Calculated properties

zircon-type LuPO4
functional: revPBE, Reuss's bound, as under hydrostatic pressure
bulk modulus B0: 120 GPa
measured: bulk modulus = 169.3 GPa (Hill average of elastic constants measured by Brillouin scattering)

cubic Li2PtGa (space group F-43m)
functional: r²SCAN
bulk modulus B0: 92 GPa

C8H9NO5S (space group P-1)
functional: r2SCAN+rVV10
bulk modulus B0: 15 GPa

defect chalcopyrite HgGa2Se4 (space group I-4)
functional: r2SCAN+rVV10
bulk modulus B0: 41 GPa
measured: bulk modulus = 39 GPa (powder, high-pressure XRD to 13.2 GPa in methanol-ethanol)

tetragonal BaYCuCoO5 (space group P4/nmm)
functional: r2SCAN+U
bulk modulus B0: 138 GPa

monoclinic C8H8O6Zn (space group C2/c)
functional: r2SCAN+rVV10
bulk modulus B0: 29 GPa

trigonal ordered Ba0.5Sr0.5MgIn (space group P-3m1)
functional: r²SCAN
bulk modulus B0: 30 GPa

monoclinic AgCuPtO4 (space group C2/m)
functional: r²SCAN
bulk modulus B0: 144 GPa

tetragonal NbWFe2Co8 (space group P-4m2), m/n superlattice, m = 1, n = 1
functional: PET-OMat-S (machine-learned potential)
bulk modulus B0: 171 GPa

tetragonal Ag2Cu2TiS4 (space group I-42m)
functional: PET-MAD-S 1.6 (machine-learned potential)
bulk modulus B0: 62 GPa

monoclinic In3GaBi (space group P21/m)
functional: r2SCAN+rVV10
bulk modulus B0: 39 GPa

monoclinic Y2ZrScSn4 (space group Cm)
functional: PET-MAD-S 1.6 (machine-learned potential)
bulk modulus B0: 76 GPa

tetragonal Zn2TiSe4 (space group I-42m)
functional: PBEsol
bulk modulus B0: 34 GPa

Mn5Ir (space group Amm2)
functional: r²SCAN
bulk modulus B0: 111 GPa

LaHf2Sn (space group Cmcm)
functional: r²SCAN
bulk modulus B0: 74 GPa

monoclinic MnPtTe4 (space group C2/m)
functional: r2SCAN+rVV10
bulk modulus B0: 46 GPa

rhombohedral La3Zr5N8 (space group R-3m)
functional: r²SCAN
bulk modulus B0: 203 GPa

tetragonal LuSi2NbO8 (space group I-4)
functional: PET-OMat-S+D3(BJ) (machine-learned potential)
bulk modulus B0: 225 GPa

monoclinic Ba2CaSnSe3S (space group Pm)
functional: PET-MAD-S 1.6 (machine-learned potential)
bulk modulus B0: 42 GPa

tetragonal MgRhAu2 (space group P4/mmm)
functional: r²SCAN
bulk modulus B0: 150 GPa

trigonal InBPSb (space group P3m1)
functional: r²SCAN
bulk modulus B0: 77 GPa

V2SF4 (space group P4/nmm)
functional: r²SCAN
bulk modulus B0: 26 GPa

Ti4Co8Sn3Si (space group I4/mmm)
functional: r²SCAN
bulk modulus B0: 181 GPa

Ba2MgAu6Al (space group R-3m)
functional: r²SCAN
bulk modulus B0: 62 GPa

tetragonal BaCuAl6 (space group P4/mmm)
functional: r²SCAN
bulk modulus B0: 67 GPa

cubic CuPd2Se4 (space group Fd-3m)
functional: r²SCAN
bulk modulus B0: 86 GPa

orthorhombic Ge4Te9 (space group Pca21)
functional: r2SCAN+rVV10
bulk modulus B0: 14 GPa

trigonal Zn2SeCl2 (space group P-3m1)
functional: LDA
bulk modulus B0: 39 GPa

BaSrAgZn (space group Amm2)
functional: r²SCAN
bulk modulus B0: 23 GPa

hexagonal SrRh3Ge2 (space group P6/mmm)
functional: r²SCAN
bulk modulus B0: 145 GPa

A15 Mo3Pt
functional: r²SCAN
bulk modulus B0: 283 GPa

La5AsS4 (space group I4/mmm)
functional: PBEsol
bulk modulus B0: 85 GPa